## orthorhombic CaCuO<sub>2</sub> (Cmmm, No. 65)
DFT (r2SCAN) results
calculated smallest direct band-gap energy E<sub>g</sub>,dir: 1.21 eV

## rhombohedral NaCaCl<sub>3</sub> (R-3, No. 148)
r²SCAN+rVV10 results
valence-band hole effective mass within the ab plane: 6.7 mₑ
hole effective mass along [001]: 1.9 mₑ

## monoclinic Bi<sub>2</sub>MnTe<sub>4</sub> (C2/m, No. 12)
r²SCAN+rVV10 results
B<sub>0</sub>: 31 GPa

## triclinic Zn<sub>2</sub>Ga<sub>10</sub>SiAs<sub>2</sub>Te<sub>13</sub> (P1, No. 1)
DFT (r2SCAN) results
formation energy per atom: -0.4 eV/atom

## monoclinic LiBiI<sub>4</sub> (P2/m, No. 10)
r²SCAN+rVV10 results
C<sub>44</sub>: 6.6 GPa
C<sub>55</sub>: 4.1 GPa
C<sub>66</sub>: 10.6 GPa
C<sub>15</sub>: 1.2 GPa
C<sub>25</sub>: -1.3 GPa
C<sub>35</sub>: -0.7 GPa

## 2H delafossite CuAlO<sub>2</sub>, uniaxially strained by +2.4% along [11-20]
hybrid DFT (HSE06) results
cell length c: 11.28 Å
mass per unit volume: 5.014 g/cc
average nearest-neighbor distance: 1.873 Å
minimum first-shell distance around Cu: 1.865 Å
longest center-to-vertex distance in the Cu coordination polyhedron: 1.865 Å
mean strain normal to the load axis: -0.389 %
experimental value: unstrained CuAlO2 (P63/mmc): a = 2.863, c = 11.314 Å; unstrained CuAlO2 (rhombohedral, R-3m): density 5.104 g/cm³ (X-ray)

## perovskite CaSnO<sub>3</sub>
DFT (r2SCAN) results
hole effective mass along [001]: 3.0 mₑ
hole effective mass along the a axis: 4.1 mₑ
hole effective mass along b: 5.2 mₑ

## triclinic C<sub>20</sub>H<sub>16</sub>Cu<sub>2</sub>N<sub>4</sub>O<sub>21</sub>V<sub>8</sub> (P-1, No. 2)
r²SCAN+rVV10 results
average Bader volume of N: 12.8 Å³
average Bader volume of H: 5.7 Å³
average Bader volume of Cu: 10.1 Å³
average Bader volume of V: 7.8 Å³
average Bader volume of C: 10.1 Å³
average Bader volume of O: 17.0 Å³